Computed values

wurtzite BP | SevenNet-0 (machine-learned potential) | V/N 11.8 Å³ per atom; vs observed: BP (F-43m): volume 11.68 Å³/atom (diffraction)
TiTaSi2 (#123) | PBEsol | DOS within ~0.2 eV of E_F 0.638 states/eV per atom | polarization-averaged intraband plasma energy 6.220 eV | basal-plane Drude plasma energy ħω_p 6.342 eV | intraband plasma frequency ω_p (E ∥ c) 5.969 eV | ρ × λ (directional average) 8.189 10⁻¹⁶ Ω m² | in-plane ρ_0 × λ (⊥ c) 8.078 10⁻¹⁶ Ω m²